{"compound": "MgGa2Se4", "space_group": "R-3m", "method": "HSE06", "calculated electronic band gap of a single layer [eV]": 1.52}
{"compound": "Pm-3m ErMg(110) on P3121 Te(10-10)", "method": "r2SCAN+rVV10", "minimum distance across the interface d_min [angstrom]": 2.70, "dipole-induced potential shift at the interface [eV]": -0.92}
{"compound": "Hf3InN2", "space_group": "P6_3/mmc", "method": "r²SCAN", "absorption cross section per particle volume (C_abs/V) for a small sphere immersed in water, 400 to 700 nm [μm²/μm³]": 16, "absorption cross section per particle volume (C_abs/V) for a small sphere immersed in water, 700 to 1350 nm [μm²/μm³]": 3.8}
{"compound": "Ir9MoV2", "space_group": "P4/mmm", "method": "HSE06", "calculated E_gap [eV]": 0.0}
{"compound": "GdFeO3", "space_group": "Pnma", "lab value": "band gap 2.21 eV (powder, UV-vis absorption)", "method": "r²SCAN", "calculated E_gap [eV]": 1.7}
{"compound": "K2NaGaP2", "space_group": "Ibam", "system": "holes", "method": "HSE06 with spin–orbit coupling", "S (300 K, doping 1e+18 cm⁻³) [μV K⁻¹]": 659, "S (300 K, doping 1e+19 cm⁻³) [μV K⁻¹]": 461, "S (300 K, doping 1e+20 cm⁻³) [μV K⁻¹]": 271, "S (300 K, doping 1e+21 cm⁻³) [μV K⁻¹]": 116}
{"compound": "interface of Al0.5Ga0.5As0.5P0.5 with Ge, strained to GaAs (110)", "method": "HSE06 with spin–orbit coupling", "valence-band offset (first layer minus the second layer) [eV]": -1.068, "calculated energy gap of the first layer [eV]": 1.983, "calculated energy gap of the second layer [eV]": 0.711}
{"compound": "Mn3CoSn4", "space_group": "P4/mmm", "method": "rSCAN", "density of states within about 0.2 eV of the Fermi energy [states/eV per atom]": 0.499, "spin polarisation near the Fermi level [%]": -14.14, "highest spin magnetic moment among all atomic sites [μB]": 3.461}
{"compound": "Co2O8P2Sr", "space_group": "P-3", "method": "PBEsol+DMFT at 600 K with no U on the anions, paramagnetic, at long wavelengths", "long-wavelength index of refraction from dynamical mean-field theory": 1.651}
{"compound": "ordered Hf0.5Zr1.5Ni3", "space_group": "Cm", "method": "N12", "mean atomic volume [A^3/atom]": 15}
{"compound": "CaAlIn", "space_group": "I4/mmm", "method": "PET-OMat-S (machine-learned potential)", "C44 [GPa]": 21.30, "Poisson's ratio νH in the Hill approximation": 0.260, "polycrystalline longitudinal sound velocity [km/s]": 4.235, "vt (polycrystal) [km/s]": 2.412, "θD^el [K]": 270.1}
{"compound": "Br6Li2RbSc", "space_group": "R-3", "method": "r2SCAN+rVV10", "rate of change of the band gap with pressure [meV/GPa]": -11.7, "calculated volumetric deformation potential of the energy gap [eV]": 0.17, "calculated volume deformation potential of the minimum direct band gap [eV]": -0.06, "bulk modulus B [GPa]": 14.8}
{"compound": "Ag3VCl7", "space_group": "Cm", "method": "r2SCAN+U+rVV10", "effective density of states in the valence band at 300 K [per cm³]": 3.8e+20, "splitting between the top valence band and the next same-spin band [eV]": 0.01, "E_VBM − E_VBM(opposite spin) [eV]": 0.04}
{"compound": "V2FeRh5", "space_group": "Pbam", "method": "r²SCAN", "Bader volume averaged over V sites [Å3]": 9.3, "Bader volume averaged over Fe sites [Å3]": 10.7, "Bader volume averaged over Rh sites [Å3]": 15.4}
{"compound": "GeSb2Sr5", "space_group": "Pnma", "method": "r2SCAN+rVV10", "mean atomic volume [A^3/atom]": 36}
{"compound": "CoLa2Si3", "space_group": "P6/mmm", "method": "r²SCAN", "remark": "metallic, and in good metals electrons carry most of the heat", "B/G": 1.27, "longitudinal wave speed cL [km/s]": 5.63, "speed of sound (transverse waves) [km/s]": 3.49, "mean sound speed [km/s]": 3.85, "Debye temperature θD [K]": 415, "minimal lattice thermal conductivity (k_min) [W/mK]": 0.92}
{"compound": "As4BeGe2Zn", "space_group": "I-42m", "method": "HSE06", "magnetization M [μ_B/atom]": 0.0}
{"compound": "CsI3Sn", "space_group": "Pnma", "system": "Sn-119 Moessbauer spectrometry", "method": "r2SCAN+rVV10", "isomer shift (IS) at the Sn site relative to CaSnO3 or SnO2 [mm/s]": 3.89, "nuclear quadrupole splitting of Sn [mm/s]": -0.07, "main component Vzz of the EFG tensor at Sn [×10²¹ V/m²]": 0.81, "asymmetry parameter of the electric field gradient at Sn": 0.67}
{"compound": "C3Ca2Ru2", "space_group": "P2_1/c", "method": "r²SCAN", "nearest-neighbour Ru–C distance [angstrom]": 1.86, "nearest-neighbour Ca–C distance [angstrom]": 2.57}
{"compound": "AlNO2Zn2", "space_group": "Cmc2_1", "method": "r²SCAN", "elastic stiffness C11 [GPa]": 264, "elastic stiffness C12 [GPa]": 123, "elastic stiffness C13 [GPa]": 101, "elastic stiffness C22 [GPa]": 268, "elastic stiffness C23 [GPa]": 101, "elastic stiffness C33 [GPa]": 289}
{"compound": "luzonite-type In0.25Ga0.75N", "system": "Mg_{In}", "method": "r2SCAN with HSE06 band edges", "remark": "further charges may be stable", "unpaired electron count at charge 0": 1, "unpaired electron count at charge -1": 0.00}
{"compound": "ZnV3O8", "space_group": "Iba2", "method": "r2SCAN+U", "elastic stiffness C11 [GPa]": 205, "elastic stiffness C12 [GPa]": 103, "elastic stiffness C13 [GPa]": 83.4, "elastic stiffness C22 [GPa]": 194, "elastic stiffness C23 [GPa]": 88.5, "elastic stiffness C33 [GPa]": 157}
{"compound": "AuRb2S4Sb", "space_group": "Pbcm", "method": "r2SCAN+rVV10", "hole effective mass along the c axis [m₀]": 0.31, "hole mass along the b-axis [m₀]": 9.3, "hole eff. mass (a direction) [m₀]": 16}
{"compound": "As2Ge2TaTi", "space_group": "P4mm", "method": "HSE06", "density of states within about 0.4 eV of the Fermi energy [states/eV per atom]": 0.213}